{"formula": "VFeCoSn", "sg": "F-43m", "xc": "r2SCAN", "g(E_F) [per eV per atom]": 0.47}
{"formula": "Ni2Pt8Zn", "sg": "C2/m", "xc": "r2SCAN with spin–orbit coupling", "magnetic hardness parameter √(K/(μ₀M_s²))": 6.63, "upper bound on (BH)_max [kJ/m³]": 14, "magnetic polarization J (spin only) [T]": 0.27}
{"formula": "YLuN2", "sg": "P-3m1", "case": "at 12 GPa", "xc": "PBEsol", "remark": "doubtful", "extinction coefficient k at 589 nm": 1.160}
{"formula": "CeHPo", "sg": "P-6m2", "xc": "r2SCAN", "theoretical bandgap [eV]": 0.71}
{"formula": "BeGaAlTe4", "sg": "I-4", "case": "+1.6% biaxial strain in the (001) plane, other dimensions held", "xc": "PBEsol", "lowest q = 0 optical phonon frequency ν_opt (minus sign if imaginary) [cm-1]": 66.68}
{"formula": "Co2NiIr2Al5", "sg": "Cm", "xc": "PBEsol", "net spin moment [μB/atom]": 0.09}
{"formula": "Ni2RhSn", "sg": "C2/m", "case": "tin-119 Mössbauer spectra", "xc": "r2SCAN", "Sn isomer shift δ (vs. CaSnO3 or SnO2) [mm/s]": 1.32, "quadrupole splitting (QS) at the Sn site [mm/s]": 0.30, "electric field gradient (EFG) V_zz at tin nuclei [×10²¹ V/m²]": -3.57, "EFG asymmetry parameter η at the Sn site": 0.09}
{"formula": "TlInO2", "sg": "R-3m", "xc": "r2SCAN+rVV10", "theoretical lowest direct band-gap energy E_dir [eV]": 1.366}
{"formula": "Rb2Tm2PuS6", "sg": "C2/m", "xc": "r2SCAN+rVV10", "m_h* (∥ b) [m₀]": 1.3, "hole effective mass along the a axis [m₀]": 1.5}
{"formula": "Ba2ZnSbP(001) surface", "sg": "P21/m", "case": "outermost layer Ba, subsurface Sb, from the bulk band edges", "xc": "r2SCAN+rVV10", "surface ionization energy [eV]": 2.34}
{"formula": "Pd6AuTe", "sg": "Fm-3m", "xc": "r2SCAN", "C_abs/V of a small sphere in water (400–700 nm) [μm²/μm³]": 15, "C_abs/V of a small sphere in water (700–1350 nm) [μm²/μm³]": 3.8}
{"formula": "WCrSi4", "sg": "P4/mmm", "xc": "r2SCAN", "ρλ figure of merit along the worst transport axis [×10⁻¹⁶ Ω m²]": 86.3}
{"formula": "Tl2BaPuBr8", "sg": "P2/m", "xc": "HSE06", "theoretical smallest direct band-gap energy E_g,dir [eV]": 1.15}
{"formula": "Sr2CeTcO6", "sg": "P21/c", "xc": "r2SCAN", "energy separation to the next valence band of the same spin [eV]": 0.24}
{"formula": "Na2Si3O7·H2O", "sg": "P21/c", "xc": "r2SCAN with spin–orbit coupling", "valence-band spin splitting [meV]": 0.00, "α (VB spin splitting) [eV Å]": 0.00, "CB spin splitting [meV]": 0.00, "spin-splitting coefficient α for conduction electrons [eV Å]": 0.00}
{"formula": "Cu3V2O9(O2)", "sg": "C2/m", "case": "(100) surface, ending in O over 2 O and O, from the bulk band edges", "xc": "r2SCAN", "E_vac − E_CBM [eV]": 7.51}
{"formula": "Sr5Ga2Al3Sn", "sg": "P-6m2", "xc": "r2SCAN", "absorptive part of the interband relative permittivity at 3 eV": 13, "absorptive part of the interband relative permittivity at 5 eV": 5.7}
{"formula": "LaRh3Al2", "sg": "P6/mmm", "xc": "r2SCAN", "ρ_calc [g cm⁻³]": 7.970, "mean nearest-neighbour distance [Å]": 2.620, "lattice constant a [Å]": 5.673, "cell length c [Å]": 3.749, "mean bond length between the Rh site and its 8 nearest neighbours [Å]": 2.663}
{"formula": "CN", "sg": "Pnnm", "measured": "CN (Pbca): refractive index = 1.462 (film, at 670 nm, 100 K, two-laser interferometry)", "xc": "r2SCAN shifted to the HSE06 gap", "refractive index along the a axis at 589 nm": 2.25, "n_b(589 nm)": 2.12, "refractive index along the c axis at 589 nm": 2.20}
{"formula": "Ni3Sb4O6F6", "sg": "I-43m", "xc": "r2SCAN+U", "highest spin moment in any atom-centred sphere [μ_B]": 1.73}
{"formula": "BaMg4In2", "sg": "P42/mnm", "xc": "r2SCAN", "C_abs/V of a small sphere in water (400–700 nm) [μm²/μm³]": 15, "C_abs/V of a small sphere in water (700–1350 nm) [μm²/μm³]": 4.2}
{"formula": "CaGe2O5", "sg": "Pbam", "case": "interstitial Ge", "xc": "DD-RSH-CAM", "remark": "further charges may be stable", "(4+/2+) CTL above the VBM [eV]": 3.99, "(4+/2+) CTL below the CBM [eV]": 2.45, "(2+/0) CTL above the VBM [eV]": 4.42, "(2+/0) CTL below the CBM [eV]": 2.01}
{"formula": "La3CuGeS7", "sg": "P63", "case": "substitutional zirconium impurity at the lanthanum site", "xc": "r2SCAN with HSE06 band edges", "remark": "further charges may be stable", "zero-phonon line energy E_ZPL for capture of a hole by the defect with charge 0 [eV]": 1.99, "relaxation energy E_rel (hole capture, initial charge 0) [eV]": 0.35, "average vibrational quantum for hole capture by a center of charge 0 [meV]": 25, "Huang–Rhys factor (lower bound) for hole capture in the 0 charge state": 13.7, "classical barrier ΔE_b for non-radiative hole capture in the 0 charge state [eV]": 1.95, "peak photon energy emitted if hole capture by the 0 charge state is radiative [eV]": 1.65}
{"formula": "Sc3CoSi3", "sg": "C2/m", "xc": "r2SCAN", "elastic tensor component C11 [GPa]": 234, "elastic tensor component C12 [GPa]": 71.3, "elastic tensor component C13 [GPa]": 50.0, "elastic tensor component C22 [GPa]": 213, "elastic tensor component C23 [GPa]": 67.4, "elastic tensor component C33 [GPa]": 230}